At the r²SCAN+rVV10 shifted to the HSE06 gap level, S₃SbV (No. 62) shows a computed absorption onset energy minus bandgap of 0.17 eV, a direct absorption onset at α = 10 μm⁻¹ of 1.59 eV, a direct optical absorption coefficient α at λ = 589 nm of 20 per μm and a photovoltaic efficiency limit of a 0.5 μm film from direct optical transitions of 28.8 %. According to DFT (PBEsol), Co₆NbTi₅ (No. 65) has an average volume per atom of 12.9 Å³/atom. At the r²SCAN+rVV10 level, Pb2BiVO6 (P21/c) shows an average volume per atom of 16.0 Å³/atom. Experimentally, Pb2BiVO6 (Pc) has a volume of 16.36 Å³/atom (diffraction). At the r²SCAN+rVV10 level, botallackite (copper oxychloride) shows a bulk elastic modulus of 49 GPa. According to DFT (r2SCAN), ordered Hf₀.₈Zr₀.₂N (No. 87) has a photon-energy span of the optically clear window above the lowest-lying plasmon mode of 0.14 eV, a width of the energy window where the principal components of Re ε differ in sign of 0.00 eV, a CIE 1976 a,b chroma of 6, a perceptual lightness L* of 97, a CIE a* of -1 and a b* (yellowness/blueness) of 6. At the DFT (r2SCAN) level, Ag₅As (No. 38) shows a ⟨V_Bader⟩(Ag) of 17.3 Å^3 and a ⟨V_Bader⟩(As) of 19.4 Å^3. According to r²SCAN+rVV10, In₄P₄SZn (No. 160) has an E above hull of 38 meV/atom, a cohesive energy of the solid of 3.39 eV atom⁻¹ and a density ρ of 4.63 g/cm³. At the DFT (r2SCAN) level, Fe₅Ga₇Nd (No. 44) (remark: 4f moments left out) shows a maximum local moment m_max of 2.76 μ_B, a magnetic polarization J of 0.72 T, a magnitude of the spin polarization at the Fermi level of 37 % and an energy of the lowest non-ferromagnetic order relative to the ferromagnetic state of 24 meV per magnetic atom. According to r²SCAN+rVV10, NiSe₆SnY₂ (No. 26) has a net magnetization of 0.00 μB/atom. According to DFT (r2SCAN), Au₃La₄Pt₂ (No. 164) has a DOS(E_F) (with SOC) of 0.64 per eV per atom. At the DFT (r2SCAN) level, a neutral Va_In center (next to 4 P) in ordered InP₀.₇₅As₀.₂₅ (No. 115) (32-atom host supercell) shows a largest local magnetic moment (spin contribution) of 0.168 μ_B. According to DFT (r2SCAN), BLa₃S₆ (No. 36) has a root-mean-square displacement of sulfur atoms along a at 298 K of 0.100 Å, a r.m.s. amplitude of vibration of sulfur parallel to the b axis at 298 K of 0.104 Å and a square root of the c-axis mean-square displacement (MSD) of S at 298 K of 0.096 Å. At the PET-MAD-S 1.6 (machine-learned potential) level, HfO₄Sn (No. 115) shows an average volume per atom of 11.3 Å³/atom. According to DFT (r2SCAN), magnesium orthosilicate (No. 164) has a lowest optical phonon frequency at Γ (imaginary shown as negative) of 154.2 cm-1, a mean electronic dielectric constant ε_∞ of 2.710, a direction-averaged n(0) of 1.646 and an optical birefringence (extraordinary minus ordinary) of 0.025. Experiment gives Mg2SiO4 (forsterite) a refractive index of 1.67 (at 589 nm, single value for birefringent crystal). Experiment gives Mg2SiO4 (forsterite, Pnma) a size of the birefringence of 0.035 (at 589 nm). At the DFT (r2SCAN) level, Cs₂C₃HO₃N₃·2H₂O (No. 44) shows an E above hull of 3 meV/atom, a cohesive energy of the solid of 4.61 eV atom⁻¹ and a density ρ of 2.93 g/cm³. According to RS-DDH+SOC, RbSbZn (No. 194) has a computed minimum vertical band gap of 0.906 eV. According to DFT (PBEsol), ordered Cs₀.₅Rb₁.₅PtSb₂ (No. 38) (remark: doubtful) has a hole eff. mass (directional harmonic avg.) of 2.073 m_e. According to r²SCAN+rVV10, In(101) on TaN-ended TaN(0001) (ε-TaN structure) has an ideal work of separation of 1.34 J m-2, a W_adh (upper limit 2 × metal surface energy) of 1.03 J m-2, an equilibrium wetting angle θ_eq of 0 ° and an interfacial distance of 2.27 Å. At the DFT (r2SCAN) level, Au₆BaSi₂ (No. 123) shows a DOS(E_F) (with SOC) of 0.25 per eV per atom. At the r²SCAN+rVV10 with HSE06 band edges level, a Pm-3m NbRh₃ (100) contact on Fd-3m Ge (100) (remark: this method failed a lab check: a barrier's change between two metals on one substrate) shows an n-type SBH of 0.546 eV and a p-type SBH of 0.125 eV. According to DFT (r2SCAN), Ag₂CaY (No. 123) has an elastic tensor component C11 of 74.3 GPa, an elastic tensor component C12 of 38.6 GPa, an elastic tensor component C13 of 38.0 GPa, an elastic tensor component C33 of 77.1 GPa, an elastic tensor component C44 of 22.7 GPa and an elastic tensor component C66 of 29.2 GPa. At the r²SCAN + SOC level, electrons in α-magnesium sesquicarbide shows a thermopower S with 1e+18 carriers/cm³ at 300 K of -490 μV/K, a thermopower S with 1e+19 carriers/cm³ at 300 K of -294 μV/K, a thermopower S with 1e+20 carriers/cm³ at 300 K of -121 μV/K and a thermopower S with 1e+21 carriers/cm³ at 300 K of -30 μV/K. At the MACE-MPA-0 (machine-learned potential) level, VPd7 (Fm-3m) shows an average volume per atom of 15.2 Å³/atom. At the DFT (r2SCAN) level, rubidium ditungstate (No. 14) shows an elastic tensor component C44 of 24.7 GPa, an elastic tensor component C55 of 59.0 GPa, an elastic tensor component C66 of 24.4 GPa, an elastic tensor component C15 of 4.8 GPa, an elastic tensor component C25 of -2.5 GPa and an elastic tensor component C35 of 0.1 GPa. At the rVV10 level, C6H2Al2Cl2O4 (P-1) (remark: doubtful: two programs disagree under rVV10) shows an electron band mass of 2.29 m_e. At the r²SCAN+rVV10 shifted to the HSE06 gap level, NaS₆Sb₂U (No. 146) shows an ordinary index n_o at 589 nm (E ⊥ c) of 3.41 and an index of refraction for c-polarized light (589 nm) of 3.22. According to hybrid DFT (HSE06), TbAg₃(CN)₆·3H₂O (No. 193) (remark: 4f levels left out) has a computed E_g of 3.17 eV. According to hybrid DFT (HSE06), K3ThCl7 (Cm) has a computed minimum direct band gap of 6.04 eV, a computed band gap in the presence of spin-orbit coupling of 6.00 eV and a computed E_g^dir (with SOC) of 6.04 eV. According to DFT (r2SCAN), Ti4MoRh3 (I4/mmm) has a formation energy from the elements of -0.73 eV atom⁻¹. According to PBEsol+DMFT, Cr2NiGe (P4/mmm) has a maximum dynamically screened moment of a d shell in the paramagnetic state of 0.373 μ_B, a highest instantaneous on-site magnetic moment of the d electrons of 1.988 μ_B and a ratio of the quasiparticle effective mass to the band mass of 1.389. According to hybrid DFT (HSE06), MoNb₃W₄ (No. 8) (+0.75% (001) biaxial strain) has a N(E) within ~0.2 eV of E_F of 0.420 states/eV per atom, an elastic strain energy of 2.140 meV/atom and an average in-plane normal stress (+ tensile, − compressive) of 2.758 GPa. According to DFT (r2SCAN), Y3Mg2VS8 (R-3m) (at 600 K) has a median MFP of heat-carrying phonons of 46 nm, a median speed of heat-carrying phonons of 2.9 km/s and a median lifetime of heat-carrying phonons of 13 ps.